Tl2SnCl2F2 (I4/mmm, no. 139) / r2SCAN+rVV10 / V/N 24.7 A^3/atom
Pd-Au-Mg compound PdAuMg (I4mm, no. 107) / r²SCAN / V/N 16.4 A^3/atom
gold silicide Au4Si (Im-3m, no. 229) / PET-MAD-S 1.6 (machine-learned potential) / V/N 19.6 A^3/atom
vanadium tungsten germanide V6WGe (Amm2, no. 38) / r²SCAN / V/N 13.6 A^3/atom
titanium silver fluoride TiAgF6 (P-1, no. 2), +1.5% biaxial strain in the (001) plane / r²SCAN / V/N 14.1 A^3/atom; vs lab value: unstrained TiAgF6 (P-1): volume = 14.10 Å³/atom (diffraction)
rock-salt lanthanum monoxide (Fm-3m, no. 225) / LAK / V/N 17.8 A^3/atom
Ba-Sr-Au compound Ba12SrAu7 (R-3, no. 148) / r²SCAN / V/N 47.6 A^3/atom
strontium rhodium bismuth nitride Sr2RhBiN (P4/mmm, no. 123) / r2SCAN+rVV10 / V/N 24.3 A^3/atom
Ca7SnGe12O32 (Cm, no. 8) / HSE06 / V/N 11.8 A^3/atom
CdZr3C2 (P63/mmc) / r²SCAN / V/N 16.7 A^3/atom
Cs3Sb2I9 (P-3m1) / BEEF-vdW / V/N 51.2 A^3/atom; vs lab value: volume = 46.04 Å³/atom (diffraction)
MoPt (Pmma), -1.5% biaxial strain in the (001) plane / PET-MAD-S 1.6 (machine-learned potential) / V/N 14.8 A^3/atom
La-Cu-Au compound LaCu2Au4 (C2/c, no. 15) / r²SCAN / V/N 18.4 A^3/atom
lanthanum iron germanide LaFe2Ge2 (I4/mmm, no. 139) / MACE-MPA-0 (machine-learned potential) / V/N 17.7 A^3/atom
Zr-Ti-Al compound ZrTiAl (P63/mmc, no. 194), no spin / r²SCAN / V/N 18.7 A^3/atom
Zn2IrBr8 (C2/m) / r2SCAN+rVV10 / V/N 26.4 A^3/atom
half-Heusler MgCuSn / r²SCAN / V/N 19.6 A^3/atom; vs lab value: volume = 20.09 Å³/atom (diffraction)
rubidium magnesium hafnium selenide Rb2MgHf2Se6 (C2/m, no. 12) / r2SCAN+rVV10 / V/N 28.7 A^3/atom
Co-Ni-Pt compound Co6Ni5Pt (Immm, no. 71) / r²SCAN / V/N 11.1 A^3/atom
thallium bismuth niobium oxide TlBi2NbO6 (R3, no. 146) / r²SCAN / V/N 17.4 A^3/atom
Pb3SnS4 (Amm2) / r²SCAN / V/N 26.1 A^3/atom
Zr-Ta-Al compound Zr4TaAl3 (I4/mcm, no. 140) / r²SCAN / V/N 19.9 A^3/atom
Ba2Ti2Fe2As4O (I4/mmm) / r²SCAN / V/N 20.7 A^3/atom; vs lab value: volume = 20.16 Å³/atom (298 K, diffraction)
Sn2SeTe (Pmm2, no. 25) / HSE06 / V/N 30.4 A^3/atom
C26H24N2O6 (P-1, no. 2) / r2SCAN+rVV10 / V/N 9.0 A^3/atom
potassium sodium gallium bromide K3Na2GaBr6 (C2/m, no. 12) / r2SCAN+rVV10 / V/N 31.0 A^3/atom
barium pyrovanadate (P-1, no. 2) / HSE06 / V/N 16.7 A^3/atom
Pt-Rh-Al compound Pt2RhAl (Cmmm, no. 65) / r²SCAN / V/N 14.4 A^3/atom
Li2SnGeBr6 (R3, no. 146) / r2SCAN+rVV10 / V/N 28.4 A^3/atom
HgGa2Se2 (R-3m) / HSE06 (remark: doubtful: it relaxed to a cell whose proportions differ from the given one's by over 8%) / V/N 29.7 A^3/atom
MgLaCuAsP (Cm, no. 8) / PET-MAD-S 1.6 (machine-learned potential) / V/N 21.5 A^3/atom
Ni-Ir compound NiIr3 (I4/mmm, no. 139) / r²SCAN / V/N 13.4 A^3/atom